crystal	space group	system	method	remark	result	observed
Mn₇F₁₆	R-3	-	r2SCAN+U	-	Pugh ratio (K/G) 2.71; longitudinal wave velocity 5.35 km/s; sound velocity v_T (shear mode) 2.66 km/s; mean sound velocity v_m 2.99 km/s; Debye temp. 372 K; theoretical minimum κ_L 1.0 W/(m K)	-
Ac2NiSnO6	P21/c	-	r2SCAN+U shifted to the HSE06 gap	-	refractive index n for 589 nm light polarised almost normal to the a–b plane 2.09; refractive index at 589 nm nearly normal to the ac plane 2.09; refractive index n at 8° from [100] (λ = 589 nm) 2.10	-
GdAg2CrO4	P-3m1	-	r2SCAN+U	-	N_v at 300 K 1.4e+20 cm⁻³; energy separation to the next valence band of the same spin 0.15 eV; energy offset to the valence-band maximum of the other spin channel 0.24 eV	-
C4H6DyFO6	C2/m	(110) surface, ending in O over DyHO, from the bulk band edges	HSE06	4f levels left out	surface ionization potential 8.50 eV	-
Co₂Ni₃	I4/mmm	-	r2SCAN	-	imaginary part of the interband dielectric function at 0.5 eV 68; imaginary part of the interband dielectric function at 0.75 eV 44; imaginary part of the interband dielectric function at 1 eV 34; imaginary part of the interband dielectric function at 1.25 eV 27; imaginary part of the interband dielectric function at 1.5 eV 26; imaginary part of the interband dielectric function at 2 eV 23	-
AgCmSe₂	P-42₁m	-	r2SCAN+rVV10 shifted to the HSE06 gap	-	refractive index at 589 nm (E ⊥ c) 3.21; refractive index at 589 nm for light polarized along c 3.19	-
Co₂FeSi	Fm-3m	under +5.4% shear between [001] and [110]	PBEsol	-	net spin moment 1.29 μB/atom	unstrained Co2FeSi (Fm-3m): saturation moment per atom = 1.482 μB (powder, 4.2 K, SQUID magnetometry)
Ba3ErNp2O9	Cm	-	HSE06	4f levels left out	calculated smallest direct band-gap energy E_g,dir 2.55 eV	-
Cs2TlAs	Amm2	-	r2SCAN+rVV10	-	cell volume per atom 42.8 Å3/atom	-
ordered Sr₀.₅Ca₀.₅Te₀.₅Se₀.₅	R3m	La at the Sr position (LaSr), at the allowed chemical potentials that minimize its formation energy	r2SCAN+rVV10 with HSE06 band edges	-	formation energy in the +1 charge state with the Fermi level at the valence band maximum -1.80 eV; formation energy in the 0 charge state with the Fermi level at the valence band maximum 0.57 eV	-
SrMgZnGa₂	I-4m2	-	r2SCAN+D3(BJ)	-	enthalpy of formation -0.40 eV atom⁻¹	-
Cs₄NaAg₃F₁₂	I4/mmm	-	HSE06	-	magnitude of the largest Ag magnetic moment within atomic spheres 0.94 μ_B; magnitude of the largest F magnetic moment within atomic spheres 0.16 μ_B	-
Pd₂Al	Cmmm	-	r2SCAN	-	net spin moment 0.00 μB/atom	-
Ba₂In₆Ge₃	P-62m	-	r2SCAN	-	reflectivity (450 nm) 63 %; reflectivity (550 nm) 59 %; reflectivity (633 nm) 63 %; reflectivity (650 nm) 63 %	-
LaSc₃Ni₈	P3m1	-	r2SCAN	-	imaginary part of the interband dielectric function at 3 eV 14; imaginary part of the interband dielectric function at 5 eV 7.6	-
TlAg2UCl8	P-1	-	r2SCAN+U	-	shortest Ag–Cl bond length 2.49 Å; shortest U–Cl bond length 2.52 Å; shortest Tl–Cl bond length 3.11 Å	-
ZnScInTe₃	P2₁/m	-	r2SCAN+rVV10	-	shortest Zn–Te bond length 2.61 Å; shortest Sc–Te bond length 2.89 Å; shortest In–Te bond length 3.27 Å	-
GdGePO	R-3m	-	r2SCAN+rVV10	-	energy above hull (E_hull) 68 meV per atom; cohesive energy E_c 5.53 eV atom⁻¹; theoretical density 6.04 g/cm3	-
Nb₅Pt₄Zn	P4/mmm	-	r2SCAN	-	perceptual lightness L* 82; redness (a*) 1; CIE 1976 b* coordinate 5; CIELAB chroma 5	-
Zr₅SnSb₂	I4/mcm	-	r2SCAN	-	enthalpy of formation -0.73 eV atom⁻¹	-
MnHf₂S₄	C2/m	-	r2SCAN	-	second-order elastic constant C46 -12.6 GPa	-
cubic barium zirconate	-	-	r2SCANh	-	elastic tensor component C33 327 GPa; elastic tensor component C44 93.8 GPa; elastic tensor component C66 93.8 GPa	-
NaTlMnBr4	P21/m	-	r2SCAN+U+rVV10	-	electron density-of-states effective mass 3.1 m₀; effective conduction band density of states (300 K) 1.4e+20 cm⁻³; energy difference from the first conduction band to the next with the same spin 0.01 eV; m_h 2.4 m₀; hole density-of-states effective mass 3.7 m₀; N_v at 300 K 1.8e+20 cm⁻³	-
Nb2CoIr5	I4/mmm	-	PET-OMat-S (machine-learned potential)	-	bulk elastic modulus 289 GPa	-